* CdI2-type silicon disulfide (P-3m1), uniaxial [11-20] strain of +1%: DFT-LDA computed direct band gap 1.827 eV
* rhombohedral CS14 (R-3m), biaxially strained by +3% in the (0001) plane: HSE06+D3 computed direct band gap 3.776 eV, hole eff. mass (directional harmonic avg.) 3.100 m_0, E(ε) − E(0) 1.311 meV atom⁻¹, mean in-plane normal stress in the tension-positive convention 0.290 GPa
* CdI2-type tin(IV) selenide, external pressure of 4 GPa: HSE06+D3(BJ) computed direct band gap 1.730 eV [experiment: SnSe2 (CdI2 type, P-3m1) at ambient pressure: smallest direct gap 1.62 eV (single crystal, 300 K, forbidden direct transitions, optical absorption edge)]
* tetragonal Ga2InP3 (I-4m2), biaxially strained by -1.2% in the (001) plane: DD-RSH-CAM computed direct band gap 2.053 eV
* hexagonal LaCO3F (P-62m), applied [0001]–[11-20] shear of +2.4%: DFT-LDA computed direct band gap 4.300 eV
* rhombohedral Zn3Pb2STe4 (R3m), in the Cd2Zn3STe4 lattice: HSE06 hybrid DFT computed direct band gap 1.182 eV
* rhombohedral ordered PbS0.5Te0.5 (R3m): revTPSS computed direct band gap 0.637 eV
* (110)-oriented orthorhombic SnGe2Se2Te surface (Cmc21), 11.4 Å thin film: HSE06 hybrid DFT computed direct band gap 1.479 eV
* orthorhombic aluminium telluride (Imm2), in the Ga2Te3 lattice: CAM-B3LYP computed direct band gap 4.269 eV [experiment: unstrained Al2Te3 (hexagonal, P63mc): band gap 2.2 eV]
* monoclinic Bi2AgS3Cl (P21/m): rSCAN computed direct band gap 1.475 eV
* Sr3Ga3Ge2TaO14 (P321), +3% biaxial strain in the (0001) plane: DD-r²SCANH computed direct band gap 6.828 eV
* (001)-oriented tetragonal beryllium diphosphide surface (P41212), 17.0 Å thin film: MS2 computed direct band gap 1.983 eV
* rhombohedral Sc3AlO6 (R3): DD-r²SCANH computed direct band gap 7.455 eV
* hexagonal ordered In0.25Al0.75Se (P63mc), in the InAl3Te4 lattice: DD-RSH-CAM computed direct band gap 1.637 eV
* orthorhombic indium vanadate, uniaxial [100] strain of +0.8%: TASK computed direct band gap 4.027 eV
* BeCdGeO4 (I-4): GW (G0W0@r²SCAN) computed direct band gap 4.969 eV
* hexagonal ordered Mo0.5W0.5Se2 (P-6m2): DFT-LDA computed direct band gap 1.393 eV [experiment: Mo0.5W0.5Se2 (alloy, P63/mmc): smallest direct gap 1.56 eV (optical absorption at room temperature)]
* tetragonal xenon difluoride (I4/mmm), external pressure of 6 GPa: DSH+SOC computed direct band gap 5.555 eV
* K2ThBr6 (P-31m), -1% uniaxial strain along [11-20]: MS0 computed direct band gap 4.517 eV
* tetragonal Sr3AsIBr2 (P4/mmm): HSE06 hybrid DFT computed direct band gap 2.042 eV, hole eff. mass (directional harmonic avg.) 0.396 m_0, G_Hill 18.65 GPa, Hill-averaged Young's modulus 46.20 GPa, elastic stiffness c11 68.45 GPa, elastic stiffness c12 7.64 GPa
* zinc telluride, uniaxial [111] strain of +1.5%: DFT-LDA computed direct band gap 0.907 eV [experiment: unstrained ZnTe (sphalerite, F-43m): band gap 2.2 eV]
* Cu4Zr2Te5S (Cm), +4.5% biaxial strain in the (001) plane: r²SCAN0 computed direct band gap 1.983 eV
* monoclinic ThCdLi2Te4 (P2/m): HSE06 hybrid DFT computed direct band gap 1.476 eV
* trigonal ordered Ga0.5Al0.5As (P3m1): GW (G0W0@r²SCAN) computed direct band gap 1.809 eV